DFT results

DFT-LDA run on HfMo₈Ga (space group R3̄m), compare: mixture finished: volume in the local-density approximation = 15.30 Å^3/atom, E_form calculated within the LDA = -0.067 eV/atom
DFT-LDA run on Hf₃Co₄NiB₂ (space group P4/mbm), compare: elements finished: volume in the local-density approximation = 11.56 Å^3/atom, E_form calculated within the LDA = -0.609 eV/atom, maximum local magnetic moment (LDA) = 0.00 Bohr magnetons
DFT-LDA run on Lu₃Pt₅Al₆ (space group Immm), compare: mixture finished: volume in the local-density approximation = 16.50 Å^3/atom, E_form calculated within the LDA = -1.135 eV/atom
DFT-LDA run on Li2CdCl4 (space group P21/m), compare: mixture finished: volume in the local-density approximation = 20.43 Å^3/atom, E_form calculated within the LDA = -1.657 eV/atom
DFT-LDA run on BaCu (space group P6₃/mmc), compare: mixture finished: volume in the local-density approximation = 31.69 Å^3/atom, E_form calculated within the LDA = -0.033 eV/atom
DFT-LDA run on Ba2Sc2O5 (space group Ima2), compare: mixture finished: volume in the local-density approximation = 15.46 Å^3/atom, E_form calculated within the LDA = -3.485 eV/atom
DFT-LDA run on LuMg₂Ga₂ (space group I4/mmm), compare: mixture finished: volume in the local-density approximation = 19.42 Å^3/atom, E_form calculated within the LDA = -0.323 eV/atom
DFT-LDA run on Sc₂RhIr₄AlB₂ (space group P4/mbm), compare: elements finished: volume in the local-density approximation = 12.74 Å^3/atom, E_form calculated within the LDA = -0.961 eV/atom
DFT-LDA run on Cs₃Ag₂O₄ (space group Cmcm), compare: mixture finished: volume in the local-density approximation = 21.02 Å^3/atom, E_form calculated within the LDA = -1.030 eV/atom, maximum local magnetic moment (LDA) = 0.31 Bohr magnetons
DFT-LDA run on γ''-NbNi3 (space group I4/mmm), compare: structure finished: volume in the local-density approximation = 11.58 Å^3/atom, E_form calculated within the LDA = -0.342 eV/atom; vs observed: volume 12.14 Å³/atom (diffraction); NbNi3 (Pmmn): formation enthalpy -127.2 kJ/mol (powder, calorimetry)
DFT-LDA run on RhTe (space group P63/mmc), compare: structure finished: volume in the local-density approximation = 19.10 Å^3/atom, E_form calculated within the LDA = -0.321 eV/atom; vs observed: volume 19.51 Å³/atom (diffraction)
DFT-LDA run on YWO₄Br (space group P1̄), compare: mixture finished: volume in the local-density approximation = 16.62 Å^3/atom, E_form calculated within the LDA = -2.753 eV/atom
DFT-LDA run on CsInTe₃ (space group P2₁/c), compare: mixture finished: volume in the local-density approximation = 38.10 Å^3/atom, E_form calculated within the LDA = -0.537 eV/atom
DFT-LDA run on BePt(CN)₂ (space group R3m), compare: mixture finished: volume in the local-density approximation = 10.06 Å^3/atom, E_form calculated within the LDA = -0.114 eV/atom
DFT-LDA run on NbIrGe (space group Pnma), compare: structure finished: volume in the local-density approximation = 15.08 Å^3/atom, E_form calculated within the LDA = -0.576 eV/atom; vs observed: volume 15.52 Å³/atom (diffraction)
DFT-LDA run on LiFeSi₂O₆ (space group P2₁), compare: structure finished: volume in the local-density approximation = 25.29 Å^3/atom, E_form calculated within the LDA = -2.460 eV/atom, maximum local magnetic moment (LDA) = 3.47 Bohr magnetons; vs observed: LiFeSi2O6 (C2/c): volume 10.42 Å³/atom (diffraction)
DFT-LDA run on ScMgIn (space group P3m1), compare: mixture finished: volume in the local-density approximation = 20.70 Å^3/atom, E_form calculated within the LDA = -0.347 eV/atom
DFT-LDA run on Cs₂Ce(PO₄)₂ (space group P3̄m1), compare: mixture finished: volume in the local-density approximation = 19.32 Å^3/atom, E_form calculated within the LDA = -2.859 eV/atom